monticellite (CaMgSiO4) [Pnma] was studied in an estimate of Ce³⁺'s light (r2SCAN+U ΔSCF and a learned potential's force constants), where its estimated Stokes shift of Ce³⁺ equals 0.30 eV and its estimated width of each of Ce³⁺'s two emission bands at 300 K equals 236 meV. LaSr$_{2}$SbO$_{6}$ [P2$_{1}$/c] was studied in an estimate of Ce³⁺'s light (r2SCAN+U ΔSCF and a learned potential's force constants), where its estimated Stokes shift of Ce³⁺ equals 0.26 eV and its estimated width of each of Ce³⁺'s two emission bands at 300 K equals 235 meV. Within an estimate of Ce³⁺'s light (PBEsol ΔSCF and a learned potential's force constants), CaBaLiKH$_{6}$ [F$\bar{4}$3m] (remark: in a strongly distorted host) is found to have an estimated Stokes shift of Ce³⁺ of 0.66 eV and an estimated width of each of Ce³⁺'s two emission bands at 300 K of 413 meV. KNa2GdBr6 [R3] was studied in an estimate of Ce³⁺'s light (r2SCAN+U ΔSCF and a learned potential's force constants), where its estimated Stokes shift of Ce³⁺ equals 0.10 eV and its estimated width of each of Ce³⁺'s two emission bands at 300 K equals 123 meV. Al$_{4}$Y$_{5}$Li$_{5}$Si$_{2}$P$_{4}$N$_{20}$ [I$\bar{4}$] was studied in an estimate of Ce³⁺'s light (PBEsol ΔSCF and a learned potential's force constants), where its estimated Stokes shift of Ce³⁺ equals 0.18 eV and its estimated width of each of Ce³⁺'s two emission bands at 300 K equals 179 meV. Within an estimate of Ce³⁺'s light (r2SCAN+U ΔSCF and a learned potential's force constants), strontium metasilicate [P$\bar{1}$] is found to have an estimated Stokes shift of Ce³⁺ of 0.23 eV and an estimated width of each of Ce³⁺'s two emission bands at 300 K of 197 meV. Y$_{2}$O$_{4}$ [C2/m] was studied in an estimate of Ce³⁺'s light (PBEsol ΔSCF and a learned potential's force constants), where its estimated Stokes shift of Ce³⁺ equals 0.37 eV and its estimated width of each of Ce³⁺'s two emission bands at 300 K equals 284 meV. Within an estimate of Ce³⁺'s light (r2SCAN+U ΔSCF and a learned potential's force constants), Y$_{2}$NaF$_{7}$ [R$\bar{3}$m] is found to have an estimated Stokes shift of Ce³⁺ of 0.18 eV and an estimated width of each of Ce³⁺'s two emission bands at 300 K of 169 meV.